crystal & space group & case & theory & result & experimental value \\
\hline
monoclinic C$_{3}$H$_{4}$KN$_{3}$O$_{4}$ & C2/m, No. 12 & - & r2SCAN+rVV10 & hydrostatic pressure coefficient of the energy gap -37.9 meV/GPa; calculated volumetric deformation potential of the energy gap 0.96 eV; calculated a$_{V}$ (lowest direct gap) 0.93 eV; B 25.5 GPa & - \\
triclinic RbAuI$_{4}$O$_{12}$ & P1, No. 1 & neutral O monovacancy (V$_{O}$) (site 6 of 6), 36-atom cell & HSE06 & calculated widest DOS gap near the Fermi level E$_{F}$ 2.363 eV; calculated HOMO-LUMO gap 2.363 eV & undoped RbAuI4O12 (C2): band gap 2.5 eV \\
Co2MnGe & Fm-3m & - & r2SCAN+SOC & cobalt orbital moment m$_{orb}$ for S ∥ a 0.021 μB; manganese orbital moment m$_{orb}$ for S ∥ a 0.012 μB & - \\
monoclinic Ca$_{3}$Ir$_{2}$Ge$_{4}$ & C2/m, No. 12 & - & r2SCAN & N(E$_{F}$) with SOC 0.45 per eV per atom & - \\
Ag3Al5 & Pmmm & on the lattice of Ag3Sn5 & AM05 & electronic DOS in a window of about ±0.2 eV centered on the Fermi energy 0.449 states/eV per atom & - \\
monoclinic InRuO$_{4}$ & P2/c, No. 13 & - & r2SCAN & V$_{zz}$(In) 4.97 ×10²¹ V/m²; indium electric field gradient (EFG) asymmetry parameter 0.97; absolute value of eQV_zz/h at the indium nucleus 92.9 MHz; highest zero-field quadrupole resonance frequency of the In nuclei 14.2 MHz; V$_{zz}$(Ru) 1.69 ×10²¹ V/m²; ruthenium electric field gradient (EFG) asymmetry parameter 0.10 & - \\
monoclinic Sc$_{2}$Pt$_{3}$Al$_{9}$ & C2/c, No. 15 & - & r2SCAN & mean Bader atomic volume of scandium 12.3 Å3; mean Bader atomic volume of platinum 37.7 Å3; mean Bader atomic volume of aluminum 9.8 Å3 & - \\
cubic Rh$_{2}$AuIn & Fm-3m, No. 225 & - & r2SCAN & ΔH$_{f}$ -0.17 eV/atom & - \\